With r²SCAN, we obtain for BaTl4SBr4 (I4/m) a crystallographic density D_x of 5.89 g/cm³, a ΔE vs. competing phases of 38 meV/atom and an atomization energy per atom of 3.12 eV/atom.
Calculations on B1 LiCl with PBEsol yield a static dielectric constant κ of 11.4. When it is measured, the static permittivity is 10.62.
Calculations on TiNbCP (P4/mmm) with PBE (remark: doubtful) yield a C12 of 161.2 GPa.
With r²SCAN+rVV10, we obtain for Cs3Sb2Br9 (P-3m1) a calculated direct band gap of 2.01 eV. Experiment gives it an optical gap of 2.66 eV (powder, exciton absorption peak).
Calculations on AlB2-type MgB2 (P6/mmm) ((11-20) in-plane biaxial strain of -0.8%) with PBEsol yield a relative change in the (11-20) interplanar spacing of 0.175 %.
Calculations on FeNiMg2O4 (Imma) (transition: Curie) with r²SCAN+U fit to orders, Monte Carlo yield a T_C (energy-mapping method) of 56 K.
Calculations on SnPtY2 (Amm2) (nonmagnetic calculation) with r²SCAN yield a ΔH_f of -1.06 eV/atom.
Calculations on AgLaSb2 (P4/nmm) (external pressure of 2 GPa) with LDA yield a volume per atom of 24.2 Å³/atom.
With r²SCAN, we obtain for ThCr2Si2-type Co2ScSi2 a total solar absorptance of a smooth, flat surface of 45 %, a plasmonic quality factor −ε_1/ε_2 at 633 nm of 0.29, a reflectance at 633 nm of 52 %, a visible light transmittance of a film 10 nm thick of 40 %, a ΔR between polarizations at 633 nm of 23 points and a second-highest principal plasma energy divided by the highest of 0.69.
With r²SCAN, we obtain for MgCdS2 (P3m1) a ΔH_f of -1.23 eV/atom.
Calculations on MnO2 (Fd-3m) (element: Li) with r²SCAN+U yield an average lithium insertion voltage of 3.89 V and a gravimetric capacity when filled with Li of 148 mAh/g.
Calculations on the (0001) surface of β-MoSi2 (P6222) (13.1 Å film) with PBE yield a surface formation energy of 2.01 J/m^2.